| Formula | Space group | Case | experimental value | Functional | Remark | Result |
|---|---|---|---|---|---|---|
| Ga4Al3NP6 | R3m | - | - | GGA-PBEsol | - | calculated Eg^dir 0.438 eV |
| AuCl3 | P21/c | at 1.5 GPa | - | B1WC | - | calculated Eg^dir 2.424 eV |
| InAlO3 | R3m | -2.4% biaxial strain in the (11-20) plane | - | HLE17 | - | calculated Eg^dir 3.359 eV |
| K3AuSe2 | R-3c | - | - | GW (G0W0@HSE06) | - | calculated Eg^dir 4.253 eV |
| RbMgCuTe2 | I-4m2 | +1% uniaxial strain along [110] | - | DD-RSH-CAM | - | calculated Eg^dir 3.112 eV |
| Pb3SnSSe3 | Cm | (010) surface, 6.4 Å film | - | HSE | - | calculated Eg^dir 1.183 eV |
| K2ZrI4Br2 | I4/m | - | - | DD-r²SCANH | - | calculated Eg^dir 4.030 eV |
| PtS2 | P63mc | +1.6% biaxial strain in the (0001) plane | - | DFT-LDA | - | calculated Eg^dir 0.874 eV |
| TiSnPtS6 | R3 | +2% biaxial strain in the (0001) plane, other dimensions held | - | DFT-LDA | doubtful: it relaxed to a cell whose proportions differ from the given one's by over 8% | calculated Eg^dir 0.600 eV |
| Zn2SiO4 | I-42m | -0.5% uniaxial strain along [001] | unstrained Zn2SiO4 (willemite, R-3): band gap = 5.4 eV | LAK | - | calculated Eg^dir 3.938 eV |
| M-type LuTaO4 | C2/c | +1% biaxial strain in the (100) plane | - | HSE | - | calculated Eg^dir 5.877 eV; hole effective mass mh* harmonically averaged over directions 1.686 m0; ΔE vs. the undeformed cell 2.331 meV per atom; mean in-plane stress σ∥ (positive = tensile) 3.238 GPa |
| Cs2Na3AgF6 | C2 | - | - | GGA-PBEsol | - | calculated Eg^dir 2.676 eV |
| Pb3SrTa2O9 | P-3m1 | - | - | GW (G0W0@r²SCAN) | - | calculated Eg^dir 3.440 eV |
| AlGa2N3 | Cmc21 | -4.5% uniaxial strain along [001], other dimensions held | AlGa2N3 (alloy, P63mc): band gap = 4.09 eV (film, photoluminescence peak) | HSE06@PBE | - | calculated Eg^dir 4.236 eV |
| Au2CdGeSe2S2 | P1 | - | - | GGA-PBEsol | - | calculated Eg^dir 1.255 eV |
| InNbO4 | P2/c | +1.6% uniaxial strain along [100] | - | DD-r²SCANH | - | calculated Eg^dir 5.491 eV |